DFT results

- MgCu₂SiTe₄ in I4̄2m, no. 121: DFT-r2SCAN volume 27.8 Å3/atom
- Ti₄Cu₃Li₂Na₃O₁₂ in C2/m, no. 12: r2SCANh volume 10.7 Å3/atom
- Rh₅Mn in Amm2, no. 38: DFT-r2SCAN volume 13.7 Å3/atom
- Cu₂PbTlF₈ in I4̄, no. 82: DFT-r2SCAN volume 14.0 Å3/atom
- C₁₅H₁₄O₆ in P2₁, no. 4: r2SCAN+rVV10 volume 8.8 Å3/atom
- Hg₃S₂Te in R3m, no. 160: PET-OMAD-S (machine-learned potential) volume 28.2 Å3/atom
- C₁₄H₁₄Cl₂N₂O₄Pt in C2/c, no. 15: r2SCAN+rVV10 volume 10.6 Å3/atom [experiment: volume = 10.99 Å³/atom (150 K, diffraction)]
- Ti₃Se₄ in C2/m, no. 12, under uniaxial strain of +0.75% in the [001] direction: DFT-PBEsol volume 18.8 Å3/atom